Simulation summary

Compound & Symmetry & expt. & Functional & Remark & Cell volume per atom [Å^3/atom] \\
\hline
Li₈Ga & I4/mmm, #139 & - & PET-OMat-S (machine-learned potential) & doubtful: it relaxed to a cell whose proportions differ from the given one's by over 8% & 18 \\
BaPb₂V₆O₁₈ & C2, #5 & - & DFT (r2SCAN) & - & 15 \\
PdAg₂ & P-3m1, #164 & - & DFT (r2SCAN) & - & 16 \\
lithium tungstate & R-3, #148 & volume = 13.61 Å³/atom (diffraction) & HSE06+D3 & - & 13 \\
Rh₂PdSb & I4/mmm, #139 & - & DFT (r2SCAN) & - & 15 \\
OsPtP₄ & P2₁/c, #14 & - & DFT (r2SCAN) & - & 16 \\
Mn₂CrSe₆ & C2/m, #12 & - & r2SCAN+rVV10 & - & 21 \\
Rb2ZrSeS2 & Cmcm & - & r2SCAN+rVV10 & - & 31 \\